DFT results

crystal & symmetry & case & theory & remark & theoretical bandgap [eV] & measured \\
\hline
KYMo2O8 & Pbcn & - & DFT-HSE06 & - & 5.03 & - \\
MnMgTe2 & P-4m2, #115 & - & DFT-HSE06 & - & 3.25 & - \\
CuLi7 & C2/m, #12 & - & HSEsol & - & 0.00 & - \\
Hf3GeO8 & Pmmm & - & GW (G0W0@r2SCAN) & - & 3.55 & - \\
MnBi2AlO6 & R3 & - & BEEF-vdW & - & 0.00 & - \\
Cu3LaSe3 & P-31m, #162 & - & DFT-HSE06 & - & 1.99 & - \\
Hf3ZrO8 & P1 & - & DFT-HSE06 & - & 5.81 & - \\
rhombohedral β-CuCNS & - & under uniaxial strain of +1% in the [11-20] direction & DFT-HSE06 & - & 3.43 & unstrained CuCNS (beta, hexagonal (rhombohedral), R3m): band gap 3.6 eV (powder, UV-visible absorption) \\
BiH4Cl & P21/m, #11 & - & r2SCAN+rVV10 & - & 0.48 & - \\
Cu3BaO4 & Cmmm, #65 & under uniaxial strain of +1.5% in the [001] direction & sX-LDA & doubtful & 2.99 & - \\
CaZn2Si2 & I4/mmm & - & revTPSS & - & 0.00 & - \\
TeSe & P212121, #19 & (001) slab, 5.6 Å slab & DFT-HSE06 & - & 1.57 & bulk Se0.5Te0.5 (alloy, P3121): optical gap 0.75 eV (approximate, nominal composition, optical absorption) \\
PuCaNa2Cl8 & P2/m, #10 & - & DFT-HSE06 & - & 1.99 & - \\
In2Ti6Si2O49P12 & R-3, #148 & - & DFT-HSE06 & - & 4.49 & - \\
β-V2O5 & - & under uniaxial strain of +1.2% in the [100] direction & HSE06+D3(BJ) & - & 3.05 & unstrained V2O5 (Pmmn): band gap 2.2 eV \\
K2HgSiTe4 & I-42m & +1.5% uniaxial strain along [001], other dimensions held & PBE0 & - & 2.28 & - \\
ordered ScIn0.5Ga0.5O3 & P-3m1, #164 & - & DFT-HSE06 & - & 3.79 & - \\
As2SO2 & C2, #5 & biaxial ε_∥ = +3%, (001) plane & HSE12 & - & 3.93 & - \\
Sr2ZnPdO5 & Cmc21 & - & DFT-r2SCAN & - & 0.69 & - \\
NpSc3Na3Se8 & R-3m, #166 & - & DFT-HSE06 & - & 2.22 & - \\
ordered Ti2Mo0.5W0.5Cr3 & I4/mmm, #139 & - & SCAN & - & 0.00 & - \\
Zr2Mg & R-3m, #166 & - & DFT-PBEsol & - & 0.00 & - \\
Nb2O5 & I-4m2, #119 & - & DFT-HSE06 & - & 0.94 & Nb2O5 (amorphous): band gap 3.4 eV \\
K4MgH6 & P4/mnc & - & DFT-HSE06 & - & 3.39 & - \\
Al2ZnPdRh2Zr3 & Amm2, #38 & - & DFT-r2SCAN & - & 0.00 & - \\
C7H8Cl2O4 & C2, #5 & P = 8 GPa & HSE06+D3 & - & 5.09 & - \\
Ta2Sn3SSe9 & P3m1, #156 & - & DFT-HSE06 & - & 0.00 & - \\
LiZrPtIn & F-43m & +2% biaxial strain in the (001) plane, other dimensions held & DFT-HSE06 & - & 1.31 & - \\
CrY2Tl3S6 & C2/m, #12 & - & DFT-HSE06 & - & 1.31 & - \\
HgKAsO4 & I-4, #82 & - & DFT-r2SCAN & - & 2.32 & - \\
AsTeSe & C2/m, #12 & - & HSE06+D3 & - & 0.25 & - \\
Fe2CdO4 & Imma, #74 & - & DFT-HSE06 & - & 2.59 & Fe2CdO4 (Fd-3m): band gap 2.3 eV \\